At the r2SCAN with HSE06 band edges level, P$_\text{Si}$ in orthorhombic Ba$_{5}$Si$_{2}$N$_{6}$ [P2$_{1}$2$_{1}$2$_{1}$, orthorhombic] (site 4a at 0.19 0.38 0.15, in equilibrium with the phases into which the crystal would decompose) (remark: further charges may be stable) shows an E$_{f}$(q = +1, E$_{F}$ = E$_{VBM}$) of -1.30 eV and an E$_{f}$(q = -1, E$_{F}$ = E$_{VBM}$) of 4.02 eV.

At the r²SCAN level, orthorhombic Y$_{6}$Au$_{5}$Sn [Cmmm, orthorhombic] shows a density of states at the Fermi level with spin-orbit coupling of 0.55 per eV per atom.

According to r²SCAN, a (11$\bar{2}$0)-oriented surface of hexagonal CaPdPb [P$\bar{6}$2m, hexagonal] (terminated by 2 Pb, with 3 Pd beneath) has a work function of 3.79 eV.

According to r2SCAN+rVV10, strontium cerium uranium phosphide (Sr3Ce2UP6) [C2/m] has a density of states at the Fermi level with spin-orbit coupling of 0.89 per eV per atom.

According to r2SCAN with HSE06 band edges, V$_\text{Ag}$ in monoclinic AgAlGe$_{2}$O$_{6}$ [C2/c, monoclinic] (remark: further charges may be stable) has a 0–0 transition energy for electron capture starting from charge state 0 of 1.87 eV, a Franck-Condon shift d$_{FC}$ for capture of an electron by a center of charge 0 of 0.87 eV, a mean energy of the phonons coupled to electron capture by a center of charge 0 of 67 meV, a lower bound on the Huang–Rhys factor S for electron capture in charge state 0 of 13.0, a classical CC-diagram barrier to nonradiative electron trapping by a defect of charge 0 of 0.29 eV and a PL band maximum ħω_max for radiative capture of a CBM electron in charge state 0 of 1.00 eV.

According to r²SCAN, cubic perovskite strontium zirconium trioxide has a net spin moment of 0.00 μ_B/atom.

According to r²SCAN, V5Si3 [P63/mcm] (remark: without LO-TO splitting) has a highest phonon wavenumber at q = 0 (without LO–TO splitting) of 489 cm⁻¹.

When EuI2 (P21/c) is measured, the density is 5.5 g/cm³ (monoclinic, 298 K) and the formation enthalpy is -574.6 kJ/mol, or -1.985 eV/atom (298 K, Knudsen effusion). According to r2SCAN+rVV10, EuI2 [P21/c] has a ΔE$_{hull}$ of 0.0 meV atom⁻¹, a cohesive energy E$_{c}$ of 3.62 eV per atom, a density of 5.64 g/cc and a formation enthalpy with spin-orbit coupling of -1.828 eV per atom.